DFT results

Crystal  Space group  Functional  Volume by the RPA [Å³ per atom]  lab value
intermetallic YCuAl  P-62m  the RPA on the volume (on r²SCAN's orbitals)  18.84  -
indium niobium oxide InNbO4  P2/c  the RPA on the volume (on r²SCAN's orbitals)  12.05  volume = 11.96 Å³/atom (diffraction)
InGeTe  R-3m  the RPA on the volume (on r²SCAN's orbitals)  30.63  -
NaCl-type BrLi  -  the RPA on the volume (on r²SCAN's orbitals)  19.88  volume = 20.81 Å³/atom (diffraction)